crystal, space group, system, experimental value, theory, mean atomic volume [Å³ per atom]
K2Zr(BO3)2, "R-3m, rhombohedral", -, volume = 12.83 Å³/atom (diffraction), r2SCAN, 12.8
CaCuAl, P-6m2, -, -, r2SCAN, 21.3
WMoNSi, Pmm2, -, -, vdW-DF2, 13.8
B2 LuAu, Pm-3m, +3% biaxial strain in the (001) plane, unstrained LuAu (Pm-3m): volume = 21.35 Å³/atom (diffraction), PBEsol, 21.6
NaMg(CN2)(N3), "P2_1/m, monoclinic", -, -, r2SCAN, 12.0
RuCoSi2, "P4/mmm, tetragonal", -, -, PBEsol, 11.4
BN, "R3m, rhombohedral", -, BN (F-43m): volume = 5.91 Å³/atom (diffraction), HSE06, 10.9
TiMoN2, Imm2, -, -, r2SCAN+rVV10, 9.8
PdSn2, "Pa-3, cubic", -, PdSn2 (I41/acd): volume = 21.37 Å³/atom (diffraction), r2SCAN, 23.4
Pt7AgB, F-43m, -, -, r2SCAN, 14.8
SnGe2O6, "P4_2/mnm, tetragonal", -, -, r2SCAN, 10.2
La(CN2)Cl, "P2_1/m, monoclinic", -, volume = 15.92 Å³/atom (diffraction), r2SCAN, 16.1
Ba6PdPt, "P312, trigonal", -, -, r2SCAN, 52.3
AlB2N2P, "P3m1, trigonal", -1% (0001) biaxial strain, -, MACE-MPA-0 (machine-learned potential), 9.5
Cu, -, -, "volume = 11.49 Å³/atom (180 K, diffraction)", PBE, 12.1
MnSnO2(OH)2, "Pc, monoclinic", -, -, r2SCAN+rVV10, 10.5
Ti6AlGeH2, Fm-3m, -, -, PBEsol, 12.9
PbSn3O8, "Pmmm, orthorhombic", -, -, r2SCAN+rVV10, 12.5
NaCl-type InTe, -, -, volume = 29.22 Å³/atom (diffraction), r2SCAN, 30.2
hexagonal diamond Sn, -, -, Sn (I41/amd): volume = 27.05 Å³/atom (diffraction), r2SCAN, 35.3
Tl2HgTe4, I-42d, no spin, -, r2SCAN+rVV10, 38.5
KInMo2O8, R-3, -, KInMo2O8 (Pnma): volume = 15.81 Å³/atom (diffraction), r2SCAN, 15.9
YRe2SiC, "Cmcm, orthorhombic", -, -, PBEsol, 15.3
trigonal YOF, -, 2.5 GPa, YOF (R-3m) at ambient pressure: volume = 13.10 Å³/atom (diffraction), SevenNet-0 (machine-learned potential), 13.3
BiAlPoTe4, "I-4, tetragonal", -, -, r2SCAN+rVV10, 35.1
NaGaS2, "I-42d, tetragonal", -, -, vdW-DF3-opt2, 22.7
KCdBi2, I4/mmm, -, -, r2SCAN, 35.6
α-Ta2C, -, 9 GPa, "Ta2C (P-3m1) at ambient pressure: volume = 13.77 Å³/atom (293 K, diffraction)", rev-vdW-DF2, 13.3
Cs2TiGa2As4, P42/mcm, -, -, r2SCAN+rVV10, 28.3
BaGe2S5, Cm, -, BaGe2S5 (Fd-3m): volume = 25.84 Å³/atom (diffraction), r2SCAN+rVV10, 24.2
2H-AlP, -, -, -, rVV10, 21.0
Li2CaBeN2, "P2_1, monoclinic", -, -, r2SCAN, 10.9